First-principles data

When trigonal SiO₂(101̄0) grown on InTaO₄(010) is calculated with r2SCAN+rVV10, the shortest interfacial contact distance is 1.68 Å.
We ran r2SCAN+rVV10 shifted to the HSE06 gap on C4H6CuN6Na2O4 [P2/c] and found that its direct absorption edge (α = 1 μm⁻¹) is 3.06 eV, its calculated absorption threshold measured from the band-gap energy is 0.01 eV, its direct absorption edge (α = 10 μm⁻¹) is 3.06 eV, its direct optical absorption coefficient α at λ = 589 nm is 0.00 per μm and its η_max of an ideal 0.5 μm thick solar cell (direct transitions only) is 2.2 %.
When Pm-3m SrMg(111) on P-62m TaN(10-10), fit 2 is calculated with r2SCAN+rVV10, the work of separation per unit area is 3.16 J m⁻², the shortest interfacial contact distance is 2.05 Å and the contact potential difference is -0.811 eV.
When Te on the P site (site 1 of 2) in Al₅P₂As₂Sb [Cm] (1 in 10) is calculated with optB86b-vdW (remark: doubtful: it includes the strain energy of another functional's geometry), the substitutional energy is 1.39 eV.
When Hf₂PdZn₁₆ [R3m] is calculated with r2SCAN, the ε1 at 633 nm is 2.0 and the Im(ε) at 633 nm is 24.
When Sr₂FeOsO₆ [Fm3̄m] is calculated with r2SCAN+SOC, the orbital moment per Fe atom (M ∥ c) is 0.045 Bohr magnetons.
When ZrNiSi [Pnma] is calculated with HSE06+SOC, the undoped a-axis Seebeck coefficient at 300 K is 18 uV/K, the undoped a-axis Seebeck coefficient at 600 K is 24 uV/K, the undoped a-axis Seebeck coefficient at 900 K is 9 uV/K, the intrinsic b-axis thermopower at 300 K is -32 uV/K, the intrinsic b-axis thermopower at 600 K is -35 uV/K and the intrinsic b-axis thermopower at 900 K is -28 uV/K.
When Zn on the W site in 2H-WSe₂ is calculated with HSE06 (remark: further charges may be stable), the (-1/0) CTL above the VBM is 0.38 eV, the (-1/0) CTL below the CBM is 1.15 eV, the (-2/-1) CTL above the VBM is 1.20 eV and the (-2/-1) CTL below the CBM is 0.32 eV.
We ran r2SCAN+SOC on defect chalcopyrite HgGa₂Te₄ (remark: The undoped crystal's own electrons and holes change the coefficient by 10 μV/K or more up to 10¹⁸ per cm³ at 900 K, and the second set's often at heavier doping and lower temperature too. Those values hang on the gap, and on giving electrons and holes the same relaxation time. r2SCAN usually makes a gap too narrow. HSE06 gives these bands a gap of 1.25 eV) and found that its undoped conductivity σ divided by scattering time τ at 600 K is 0.00058 ×10¹⁸ per Ω m s and its undoped conductivity σ divided by scattering time τ at 900 K is 0.023 ×10¹⁸ per Ω m s.
We ran r2SCAN on Sr₂PtP₂ [C2/m] and found that its NN P–P separation is 2.26 Å, its first-neighbor distance r(Pt–P) is 2.34 Å and its first-neighbor distance r(Sr–P) is 3.09 Å.
When amorphous In-Al-Zn-O (cation ratio In:Al:Zn = 71:22:7) is calculated with r2SCAN+rVV10 (remark: a learned potential made the glass), the harmonic vibrational heat capacity per unit mass at 100 K is 0.174 J/g·K, the harmonic vibrational heat capacity per unit mass at 150 K is 0.257 J/g·K, the harmonic vibrational heat capacity per unit mass at 200 K is 0.323 J/g·K, the harmonic vibrational heat capacity per unit mass at 250 K is 0.371 J/g·K, the harmonic vibrational heat capacity per unit mass at 300 K is 0.407 J/g·K and the harmonic vibrational heat capacity per unit mass at 400 K is 0.452 J/g·K.
When Ti6RhAl2 [P-62m] is calculated with r2SCAN, the logarithmic derivative of the magnetic moment with respect to volume is 4.55 and the bulk modulus under hydrostatic loading is 121 GPa.
In experiments on SrNbO3 (Pm-3m), a = 4.02 Å (cubic perovskite). When cubic perovskite SrNbO₃ is calculated with r2SCAN, the a-axis length is 4.037 Å, the mass density is 5.767 g/cm3, the mean nearest-neighbour (NN) spacing is 2.186 Å and the avg. distance from Sr to its 12 NNs is 2.855 Å.
We ran r2SCAN+rVV10 with HSE06 band edges on a Se vacancy defect in wurtzite-stannite Ag₂HgSnSe₄ (site 2a at 0 0.35 0.85, in the growth that favours it most) (remark: further charges may be stable) and found that its formation energy with the Fermi level at midgap is 1.24 eV.
When Sc₂SbSe [R3̄m] (-2.4% biaxial strain in the (11-20) plane) is calculated with PBEsol, the cell volume per atom is 21.3 Å³/atom.
When CuMnGaSe₃ [Cm] is calculated with r2SCAN shifted to the HSE06 gap, the real part of the refractive index for E ∥ b at 589 nm is 2.72, the refractive index at 589 nm nearly parallel to a* is 3.11 and the 589 nm refractive index for polarization 6° off the c-axis is 3.21.
We ran r2SCAN on Pd₄Au₃Bi₂ [C2/m] and found that its unscreened Drude plasma energy is 5.31 eV, its lowest bare plasma energy over all polarisations is 4.10 eV, its −ε′/ε″ (633 nm) is 0.31, its opaque-surface solar absorptance α_sol is 37 %, its daylight transmittance of a 10 nm film is 27 % and its hyperbolic spectral bandwidth Δ(ħω) is 0.00 eV.
We ran r2SCAN on ordered ZnGa₀.₇₅Al₀.₂₅ [C2/m] and found that its shear modulus G is 27.3 GPa, its Young's modulus E is 72.3 GPa, its transverse contraction ratio is 0.32, its mass density is 6.07 g/cm3, its bulk modulus under hydrostatic loading is 64.8 GPa and its elastic anisotropy index Aᵁ is 1.0.
When NbCrMn [Imma] is calculated with r2SCAN, the mean Bader charge on niobium atoms is 0.75 e, the mean Bader charge on chromium atoms is -0.25 e and the mean Bader charge on manganese atoms is -0.50 e.
We ran r2SCAN on Sc₂BO [Cmcm] and found that its total magnetic moment per atom is 0.00 μB per atom.
We ran HSE06 on Tl2Ag2USe4 [C2/m] and found that its calculated Eg^dir is 1.64 eV.
In the lab, BaO (Fm-3m) shows a shear modulus of 35.37 GPa (rock salt, 298 K, adiabatic, Hill average of single-crystal constants, ultrasonic pulse). When rock-salt BaO [Fm-3m] is calculated with r2SCAN, the shear modulus G is 37 GPa and the Young's modulus E is 96 GPa.
We ran PBEsol+DMFT on Ca₂MnBiO₆ [C2/m] and found that its highest long-lived on-site d-electron moment in the paramagnetic (PM) phase is 3.151 Bohr magnetons and its largest instantaneous d-electron local moment is 3.350 Bohr magnetons.
When KRb4AuO2Te [P4/mmm] is calculated with r2SCAN, the cell volume per atom is 33.1 Å³/atom.